Simulation summary

C15 Al2Ca [#227], pH: 7; a Pourbaix diagram (r2SCAN, with tabulated energies of ions and oxides); Gibbs free energy relative to the stable Pourbaix phases at 1.23 V and pH 7 7.71 eV/atom; fraction of non-O, non-H atoms dissolved or released as gas at pH 7 and 1.23 V 33 %